DFT results

Task: estimate the r2SCAN meta-GGA result for Zr10CoSb5 (zirconium cobalt antimonide) in I422, no. 97.
Answer: E_hull 0.0 meV/atom, E_coh per atom 5.37 eV atom⁻¹, electronic DOS g(E_F) 0.51 per eV per atom, unenhanced Sommerfeld coefficient γ 19.4 mJ/(mol K²), density 7.59 g cm⁻³ and ΔH_f (incl. SOC) -0.721 eV atom⁻¹

Task: estimate the PBEsol+DMFT result for intermetallic Rh5Co in P-3m1, no. 164 (+1% equibiaxial strain in (0001)).
Answer: Sommerfeld coefficient γ 37.920 mJ/(mol K²)

Q: What does r2SCAN+U give for Zn3CoO4 (zinc cobalt oxide) in Pmn21, no. 31?
A: The C_V at 50 K is 31.2 J/(mol K), the C_V at 100 K is 72.0 J/(mol K), the C_V at 200 K is 128.8 J/(mol K), the C_V at 298 K is 159.2 J/(mol K), the C_V at 600 K is 188.0 J/(mol K) and the C_V at 1000 K is 195.2 J/(mol K).

Task: estimate the r2SCAN meta-GGA result for Cr3Se3S in Cm, no. 8.
Answer: E_hull 3 meV/atom, E_coh per atom 3.87 eV atom⁻¹, electronic DOS g(E_F) 0.26 per eV per atom, unenhanced Sommerfeld coefficient γ 4.20 mJ/(mol K²) and density 5.19 g cm⁻³

Task: estimate the r2SCAN meta-GGA result for TaV4Fe5 in P4/mmm.
Answer: E_hull 87 meV/atom, E_coh per atom 5.04 eV atom⁻¹, electronic DOS g(E_F) 0.76 per eV per atom, unenhanced Sommerfeld coefficient γ 17.9 mJ/(mol K²), density 8.48 g cm⁻³ and ΔH_f (incl. SOC) -0.047 eV atom⁻¹

Experiment gives CaO (Fm-3m) a linear thermal expansion coefficient of 13 10⁻⁶/K (ceramic, 293 to 1273 K), a Grüneisen parameter of 1.27, a heat capacity of 42 J/(mol K) (298.15 K, evaluated compilation) and a standard entropy of 39.75 J/(mol K).
Task: estimate the r2SCAN meta-GGA result for CaO (calcium oxide).
Answer: direction-averaged CLTE at room temperature 10.95 10⁻⁶/K, macroscopic Grüneisen parameter at room temperature 1.544, heat capacity at room temperature under constant pressure 42.42 J/(mol K) and entropy at 298.15 K 39.08 J/(mol K)

Task: estimate the PBEsol+DMFT result for Ti6GaN in R-3.
Answer: Sommerfeld coefficient γ 25.024 mJ/(mol K²)

Q: What does r2SCAN meta-GGA give for intermetallic Sc2HfCu in P4/mmm, no. 123?
A: The E_hull is 75 meV/atom, the E_coh per atom is 4.66 eV atom⁻¹, the electronic DOS g(E_F) is 1.00 per eV per atom, the unenhanced Sommerfeld coefficient γ is 9.48 mJ/(mol K²), the density is 6.86 g cm⁻³ and the ΔH_f (incl. SOC) is -0.083 eV atom⁻¹.

Task: estimate the PBEsol+DMFT result for infinite-layer SrCuO2 (ε_[110] = +1.2%, uniaxial).
Answer: Sommerfeld coefficient γ 2.676 mJ/(mol K²)

Task: estimate the r2SCAN meta-GGA result for intermetallic Sc2ZrZn8 in Immm, no. 71.
Answer: E_hull 64 meV/atom, E_coh per atom 2.62 eV atom⁻¹, electronic DOS g(E_F) 0.48 per eV per atom, unenhanced Sommerfeld coefficient γ 12.5 mJ/(mol K²) and density 6.53 g cm⁻³

Task: estimate the r2SCAN meta-GGA result for shirokshinite (KNaMg2Si4O10F2).
Answer: C_V at 50 K 40 J/(mol K), C_V at 100 K 120 J/(mol K), C_V at 200 K 254 J/(mol K), C_V at 298 K 334 J/(mol K), C_V at 600 K 438 J/(mol K) and C_V at 1000 K 474 J/(mol K)

Task: estimate the r2SCAN meta-GGA result for intermetallic Sc2NiRh in P4/mmm, no. 123.
Answer: E_hull 19 meV/atom, E_coh per atom 5.29 eV atom⁻¹, electronic DOS g(E_F) 0.54 per eV per atom, unenhanced Sommerfeld coefficient γ 5.08 mJ/(mol K²) and density 6.47 g cm⁻³

Task: estimate the r2SCAN meta-GGA result for Ca3MoO6 (calcium molybdenum oxide) in P21/c, no. 14.
Answer: vibrational entropy S_vib at T = 50 K 11 J/(mol K), vibrational entropy S_vib at T = 100 K 48 J/(mol K), vibrational entropy S_vib at T = 200 K 131 J/(mol K), vibrational entropy S_vib at T = 298 K 203 J/(mol K), vibrational entropy S_vib at T = 600 K 355 J/(mol K) and vibrational entropy S_vib at T = 1000 K 477 J/(mol K)

Task: estimate the r2SCAN meta-GGA result for CaLa3O4Se3 in Amm2, no. 38.
Answer: E_hull 43 meV/atom, E_coh per atom 5.88 eV atom⁻¹, electronic DOS g(E_F) 0.13 per eV per atom, unenhanced Sommerfeld coefficient γ 3.5 mJ/(mol K²) and density 5.48 g cm⁻³

Q: What does r2SCAN meta-GGA give for BiNiTe in P213?
A: The E_hull is 18 meV/atom, the E_coh per atom is 3.21 eV atom⁻¹, the electronic DOS g(E_F) is 0.55 per eV per atom, the unenhanced Sommerfeld coefficient γ is 3.87 mJ/(mol K²), the density is 9.70 g cm⁻³ and the ΔH_f (incl. SOC) is -0.105 eV atom⁻¹.

Q: What does r2SCAN+rVV10 give for RuAgSb6 (ruthenium silver antimonide) in C2/m, no. 12?
A: The E_hull is 73 meV/atom, the E_coh per atom is 3.37 eV atom⁻¹, the electronic DOS g(E_F) is 0.44 per eV per atom, the unenhanced Sommerfeld coefficient γ is 8.24 mJ/(mol K²), the density is 7.33 g cm⁻³ and the ΔH_f (incl. SOC) is -0.037 eV atom⁻¹.

Task: estimate the DFT (PBEsol) result for MgGeP2O8 in C2/m, no. 12.
Answer: lowest optical phonon frequency at Γ (imaginary shown as negative) 151.4 cm⁻¹, mean clamped-ion dielectric constant 3.092, direction-averaged CLTE at room temperature 11.22 10⁻⁶/K, macroscopic Grüneisen parameter at room temperature 1.056, heat capacity at room temperature under constant pressure 195.4 J/(mol K) and entropy at 298.15 K 167.3 J/(mol K)

Task: estimate the r2SCAN+rVV10 result for amorphous Si0.53Al0.24B0.18Zr0.05O1.26N0.35 (remark: a learned potential made the glass).
Answer: vibrational entropy S_vib at room temperature 1.58 k_B per atom and vibrational zero-point energy 106 meV/atom

Q: What does PET-OMAD-S (machine-learned potential) give for LaTi2Si2C in P4/mmm?
A: The lowest optical phonon frequency at Γ (imaginary shown as negative) is 134.7 cm⁻¹, the direction-averaged CLTE at room temperature is 7.811 10⁻⁶/K, the macroscopic Grüneisen parameter at room temperature is 1.311, the heat capacity at room temperature under constant pressure is 129.78 J/(mol K) and the entropy at 298.15 K is 143.94 J/(mol K).

Task: estimate the r2SCAN meta-GGA result for AlSiP in P3m1, no. 156.
Answer: vibrational entropy S_vib at T = 50 K 2.7 J/(mol K), vibrational entropy S_vib at T = 100 K 12.6 J/(mol K), vibrational entropy S_vib at T = 200 K 37.8 J/(mol K), vibrational entropy S_vib at T = 298 K 59.7 J/(mol K), vibrational entropy S_vib at T = 600 K 106.2 J/(mol K) and vibrational entropy S_vib at T = 1000 K 143.4 J/(mol K)

Task: estimate the r2SCAN meta-GGA result for intermetallic FeNi4Rh4 in I4/mmm, no. 139.
Answer: E_hull 51 meV/atom, E_coh per atom 5.01 eV atom⁻¹, electronic DOS g(E_F) 1.00 per eV per atom, unenhanced Sommerfeld coefficient γ 21.24 mJ/(mol K²) and density 10.47 g cm⁻³

Task: estimate the PBEsol+DMFT at 600 K with a fixed double counting result for intermetallic MgNi2Bi4 in Cmcm, no. 63.
Answer: magnetic-ion character at the poorer band edge in DMFT, set to 0 if gapless or if a wide band determines the gap 0.00 % and electronic heat capacity coefficient by DMFT 8.4 mJ/(mol K²)

Task: estimate the r2SCAN meta-GGA result for TiCrAl in Amm2.
Answer: E_hull 136 meV/atom, E_coh per atom 4.08 eV atom⁻¹, electronic DOS g(E_F) 0.63 per eV per atom, unenhanced Sommerfeld coefficient γ 4.44 mJ/(mol K²) and density 4.50 g cm⁻³

Task: estimate the r2SCAN meta-GGA result for fluorite-type PtAl2 in Fm-3m, no. 225.
Answer: vibrational entropy S_vib at T = 50 K 8.4 J/(mol K), vibrational entropy S_vib at T = 100 K 26.4 J/(mol K), vibrational entropy S_vib at T = 200 K 61.2 J/(mol K), vibrational entropy S_vib at T = 298 K 87.0 J/(mol K), vibrational entropy S_vib at T = 600 K 136.5 J/(mol K) and vibrational entropy S_vib at T = 1000 K 174.3 J/(mol K)